[DFT-r2SCAN] NbIrCo in P63/mmc, +1.2% uniaxial strain along [11-20]: calculated band gap = 0.0 eV
[DFT (LDA)] GaBN2 in #39, under an applied pressure of 2 GPa: calculated band gap = 2.4 eV
[DFT-HSE06] RaFe2Bi2 in #139: calculated band gap = 0.0 eV
[GW (G₀W₀@PBEsol)] CaN2Cl2 in #12: calculated band gap = 9.5 eV
[HSE06@PBE] Ga3AlN4 in #156, uniaxially strained by +1.6% along [0001]: calculated band gap = 3.4 eV; vs experiment: Ga3AlN4 (alloy, P63mc): band gap 3.95 eV (film, 106 nm, 300 K, spectroscopic ellipsometry)
[DFT-HSE06] LuHOSe in #11: calculated band gap = 3.2 eV
[DFT-HSE06] Li2Y2NpS6 in #12: calculated band gap = 2.9 eV
[DFT-r2SCAN] Ta2Fe4GaAl in #166: calculated band gap = 0.6 eV
[DFT-r2SCAN] Zr4AsN2S in P-6m2: calculated band gap = 0.0 eV
[DFT-HSE06] Tb5C2Br9 in #14 (remark: 4f levels left out): calculated band gap = 1.3 eV
[DFT-HSE06] Sc2SnS4 in Fd-3m: calculated band gap = 1.4 eV
[DFT-r2SCAN] LiYCl4 in #88: calculated band gap = 5.0 eV